Calculated properties

La3Ni4Si4 (Immm) / r²SCAN / shear modulus: 41.6 GPa / Young's modulus: 111 GPa / Poisson ratio: 0.33 / density: 6.24 g/cm³ / hydrostatic bulk modulus: 109 GPa / universal anisotropy index: 0.19
InNb3O9 (P21) / r²SCAN / shear modulus: 42.6 GPa / Young's modulus: 111 GPa / Poisson ratio: 0.30 / density: 5.66 g/cm³ / hydrostatic bulk modulus: 89.3 GPa / universal anisotropy index: 5.9
VIrSn (F-43m) / r²SCAN / shear modulus: 57.3 GPa / Young's modulus: 155 GPa / Poisson ratio: 0.36 / density: 10.9 g/cm³ / hydrostatic bulk modulus: 180 GPa / universal anisotropy index: 0.00
Sc6RuPt5 (Cmmm) / r²SCAN / shear modulus: 34.6 GPa / Young's modulus: 96.4 GPa / Poisson ratio: 0.39 / density: 10.7 g/cm³ / hydrostatic bulk modulus: 152 GPa / universal anisotropy index: 2.7
Fr4MnCl6 (R-3c) / r2SCAN+U / shear modulus: 8 GPa / Young's modulus: 20 GPa
B-type Sc2O3 / r²SCAN / shear modulus: 85 GPa / Young's modulus: 221 GPa [experiment: Sc2O3 (Ia-3): shear modulus 90.52 GPa (sonic resonance), Young's modulus 225 GPa (ceramic)]
TlSbTe2 (R-3m) / r2SCAN+rVV10 / shear modulus: 17 GPa / Young's modulus: 43 GPa
L21 Co2TaAl / r²SCAN / shear modulus: 121 GPa / Young's modulus: 305 GPa